As measured, CuBr (F-43m) at ambient pressure has a bulk modulus of 38.7 GPa. Within PBEsol, zinc-blende copper(I) bromide (2 GPa) is found to have a B0 of 65 GPa.
NaMn2N3 [C2] was studied in r²SCAN, where its ρ equals 5.10 g/cc, its energy relative to the most stable decomposition products equals 151 meV/atom, its cohesive energy (E_coh) equals 3.96 eV/atom and its N(EF) equals 0.13 per eV per atom.
P2O2F4 [No. 2] was studied in r²SCAN+D4, where its mean atomic volume equals 14.9 Å3/atom.
Within PBE, NbMoGe4 [No. 123] is found to have a lowest zone-center optical phonon frequency (negative if imaginary) of 118.3 1/cm.
Ga4Al6Sn [No. 71] was studied in LDA, where its net spin moment equals 0.00 μ_B/atom.
Within r²SCANh, Y2(BO3)Cl3 [P-62m] is found to have a net spin moment of 0.00 μ_B/atom.
CaHfO2(OH)2 [No. 43] was studied in r²SCAN+rVV10, where its net spin moment equals 0.00 μ_B/atom.
LiVTc2O6 [R3] was studied in r²SCAN+U, where its maximum local magnetic moment equals 1.53 μB, its net magnetization equals 0.23 T and its energy of the lowest non-ferromagnetic order relative to the ferromagnetic state equals -173 meV per magnetic atom.
Within r²SCAN+rVV10, Bi2S3 [Pnma] is found to have a min ω_opt(Γ) of 13 1/cm, a maximum phonon frequency ω_max at Γ (with NAC) of 313 1/cm and an average polar-mode frequency ⟨ω⟩ of 70 1/cm.
Within r²SCAN, U3Ir4Ge4 [No. 71] is found to have a mean atomic volume of 19.0 Å3/atom.
NaAlCrF6 [Pc] was studied in PBE+U, where its calculated minimum direct band gap equals 2.42 eV.
Measurements on Fe2NiGa (inverse Heusler, Hg2CuTi type, F-43m) find a saturation moment per atom of 1.222 μB (SQUID magnetometry). Within PBE, Fe2NiGa [No. 129] is found to have a net spin moment of 1.21 μ_B/atom.
Within r²SCAN, RaBiCuS3 [Cmcm] is found to have a net spin moment of 0.00 μ_B/atom.
Within HSEsol, the (111) surface of vacancy-ordered double perovskite rubidium hexachlorotitanate [No. 225] (17.7 Å slab) is found to have a calculated direct band gap of 3.523 eV.
Within r²SCAN, Co21Ir2Pt6 [No. 12] is found to have a ρ of 13.09 g/cc, an energy relative to the most stable decomposition products of 60 meV/atom, a cohesive energy (E_coh) of 5.13 eV/atom and a N(EF) of 0.85 per eV per atom.
Within r²SCAN+rVV10, ordered Cs0.2Li0.8Cl [No. 115] is found to have a ρ of 2.46 g/cc, an energy relative to the most stable decomposition products of 30 meV/atom and a cohesive energy (E_coh) of 3.52 eV/atom.